Simulation summary

NaBrF6 [R-3] by DFT-r2SCAN -> volume 14.5 Å3/atom
Sc2InGaO6 [Cm] by DFT-r2SCAN (remark: doubtful) -> harmonic mean of the directional hole effective masses 1.475 m0
Rb3BrF [P3m1] by optB86b-vdW -> enthalpy of formation -1.77 eV per atom
SrSi [Cmcm] by DFT-PBE -> volume 27.6 Å3/atom; vs measured: volume = 27.64 Å³/atom (diffraction)
Ca2NBr [R-3m] by DFT-HSE06 -> volume 20.4 Å3/atom
GaCuS2 [R-3m] by DFT-PBEsol -> B_0 77 GPa; vs measured: GaCuS2 (I-42d): bulk modulus = 96 GPa
T2-Al2MgC2 by PBE+D3 -> calculated direct band gap 2.982 eV
CdBa3Ge4Si [Cm] by PET-MAD-S 1.6 (machine-learned potential) -> enthalpy of formation -0.52 eV per atom